Simulation summary

r2SCAN meta-GGA gives a neutral La vacancy in pyrochlore La2Hf2O7 (Fd-3m) (La-rich) a formation energy without structural relaxation of 15.63 eV and a change in net magnetic moment of 1 Bohr magnetons. HSE06 hybrid DFT gives VSeTe (C2/m) a max. atomic spin moment ms of 1.629 Bohr magnetons. r2SCAN+U gives GeVO4 (Cmmm) (at 300 K) a frequency ω at which the normalized cumulative κL of 100 nm grains reaches 50% of 188 cm-1 and a frequency ω at which the normalized cumulative κL of 100 nm grains reaches 90% of 362 cm-1. r2SCAN+U predicts that AlCrF6 (R-3) (temperature: 300 K) has a frequency ω at which the normalized cumulative κL of 100 nm grains reaches 50% of 121 cm-1 and a frequency ω at which the normalized cumulative κL of 100 nm grains reaches 90% of 354 cm-1. r2SCAN meta-GGA predicts that Rb2TlMgF5 (Immm) has an energy above the convex hull of 52 meV per atom, a cohesive energy Ec of 4.06 eV atom⁻¹, a density of 5.16 g cm⁻³ and a heat of formation with spin-orbit effects included of -2.964 eV atom⁻¹. HSE06+SOC predicts that Al5Sb3Te3 (Pmm2) has a thermopower S (undoped, a direction, 900 K) of -61 μV/K, an intrinsic Seebeck coefficient along the b axis at 900 K of -1032 μV/K and an undoped c-axis Seebeck coefficient at 900 K of -657 μV/K. r2SCAN+rVV10 predicts that InSbSe (Cm) has an average volume per atom of 29.5 A^3/atom. r2SCAN meta-GGA gives Ca3Rh4Ga2 (C2/m) a 3d-projected local density of states at the Fermi level per eV per calcium atom of 0.12, a 4d-projected local density of states at the Fermi level per eV per rhodium atom of 0.58, a 4s-projected local density of states at the Fermi level per eV per gallium atom of 0.042 and a 4p-projected local density of states at the Fermi level per eV per gallium atom of 0.34. r2SCAN+U gives CuV2(P2O7)2 (P21/c) an energy above the convex hull of 0.0 meV per atom and a density of 3.15 g cm⁻³. r2SCAN+U predicts that Mn4Ti3Ge5O20 (P-1) has a modulus of rigidity of 62 GPa and a modulus of elasticity of 162 GPa. DFT-LDA gives ordered In0.6Al0.4As0.2Sb0.8 (R3m) (at p = 2 GPa) a lowest zone-centre optic mode frequency (negative when imaginary) of 26.39 cm-1. r2SCAN meta-GGA gives YHf2Cu4Si4 (Immm) a σ_abs/V for a small spherical nanoparticle in water at λ = 400–700 nm of 11 μm²/μm³ and a σ_abs/V for a small spherical nanoparticle in water at λ = 700–1350 nm of 4.7 μm²/μm³. HSE06+BSE gives LuScB2O6 (R-3) (ε_[0001] = -0.5%, uniaxial) (remark: doubtful) a ground-state direct-exciton binding energy of 0.978 eV, an EX (lowest bright state) of 5.619 eV and a n(589 nm) with excitonic effects of 1.916. WC gives CoSnPb (Ima2) a calculated E_gap of 0.00 eV. r2SCAN meta-GGA gives LaPd3Sb2 (C2/m) a 5d-projected local density of states at the Fermi level per eV per lanthanum atom of 0.52, a 4f-projected local density of states at the Fermi level per eV per lanthanum atom of 0.076, a 4d-projected local density of states at the Fermi level per eV per palladium atom of 0.26, a 5s-projected local density of states at the Fermi level per eV per antimony atom of 0.021 and a 5p-projected local density of states at the Fermi level per eV per antimony atom of 0.38. r2SCAN meta-GGA predicts that Mg2CuAuBi2 (Pm) has a calculated E_gap of 0.00 eV. r2SCAN+SOC gives La2Ti3O9 (P21) a magnitude of the valence-band spin splitting of 3 meV and a conduction-electron spin splitting of 0.00 meV. r2SCAN meta-GGA predicts that Sc4In2O (I4/mmm) has an average volume per atom of 20.5 A^3/atom. r2SCAN meta-GGA gives Hf3CuGa3 (Cmcm) a density of 11.04 g cm⁻³, a signed distance to the hull of all other phases (positive above) of 73 meV per atom, a cohesive energy Ec of 4.97 eV atom⁻¹ and a N(EF) of 0.51 per eV per atom. SevenNet-l3i5 (machine-learned potential) gives Li2ZnGeSe4 (I-42m) an average volume per atom of 23.9 A^3/atom. As measured, Li2ZnGeSe4 (Pc) has a volume of 23.15 Å³/atom (296 K, diffraction). r2SCAN+U predicts that Ti2VO2(PO4)2 (P21/c) has an EFG Vzz (Ti) of -5.26 ×10²¹ V/m², an asymmetry parameter η of the Ti EFG tensor of 0.32, a magnitude of the Ti quadrupole coupling constant of 31.4 MHz, a highest zero-field quadrupole resonance frequency of the Ti nuclei of 6.66 MHz, an EFG Vzz (V) of -1.59 ×10²¹ V/m² and an asymmetry parameter η of the V EFG tensor of 0.48. r2SCAN with HSE06 band edges gives a missing B atom (V(B)) in Ba3(BO3)As (P63/mmc) (Δμ at the growth limit of lowest defect ΔHf) (remark: further charges may be stable) a charge-state -1 formation energy (EF at the VB maximum) of 6.58 eV, a charge-state -2 formation energy (EF at the VB maximum) of 6.67 eV and a charge-state -3 formation energy (EF at the VB maximum) of 7.78 eV. rVV10 predicts that Hf3S2Se3Te (P3m1) ((0001) in-plane biaxial strain of -2.4%) (remark: without LO-TO splitting) has a top zone-centre optical mode of 302 cm-1. HSE06 hybrid DFT gives KMnMoO4F (C2/c) a magnetic moment per atom of 0.00 μ_B/atom. r2SCAN+U gives Sr2SmCu2NbO8 (I4/mcm) a number of electrons in occupied 5d states per Sm atom of 1.3, a normalized first moment of the occupied Sm 5d projected density of states about the VBM of -3.21 eV, a number of electrons in occupied 3d states per Cu atom of 9.2, a normalized first moment of the occupied Cu 3d projected density of states about the VBM of -3.63 eV, a number of electrons in occupied 4d states per Nb atom of 2.5 and a normalized first moment of the occupied Nb 4d projected density of states about the VBM of -4.48 eV. r2SCAN+U gives LiFe(HPO3)2 (I-42d) a stiffness matrix element C11 of 129 GPa, a stiffness matrix element C12 of 27.6 GPa, a stiffness matrix element C13 of 20.6 GPa, a stiffness matrix element C33 of 79.4 GPa, a stiffness matrix element C44 of 29.8 GPa and a stiffness matrix element C66 of 10.8 GPa. r2SCAN meta-GGA gives VNbWRu3 (P4mm) (+0.8% biaxial strain in the (001) plane) a length of lattice vector a of 2.941 Å, a c of 10.29 Å, a density of 11.77 g cm⁻³, a mean distance to the closest neighbouring atom of 2.621 Å, a minimum distance from Ru to its nearest neighbors of 2.503 Å and a maximum distance from Ru to its first-shell neighbors of 2.941 Å. r2SCAN meta-GGA predicts that V5Pd (C2/m) ((001) in-plane biaxial strain of -2.25%) has a N(E) within ~0.2 eV of EF of 0.810 states/eV per atom and a mean in-plane stress σ∥ (positive = tensile) of -7.519 GPa. r2SCAN+U+rVV10 predicts that RbGeVI6 (P312) has a shortest V–I bond length of 2.79 Å, a shortest Ge–I bond length of 2.96 Å and a shortest Rb–I bond length of 3.57 Å. r2SCAN meta-GGA gives Na3PtPu3S8 (R-3m) a site-resolved magnetic moment (Pt) of 0.09 Bohr magnetons and a site-resolved magnetic moment (Pu) of 4.70 Bohr magnetons. r2SCAN meta-GGA gives Mg5Au6Ga (Immm) a Fermi-level density of states of 0.26 per eV per atom. r2SCAN+rVV10 predicts that W3Te2Se4 (C2/c) has a B0 of 45 GPa.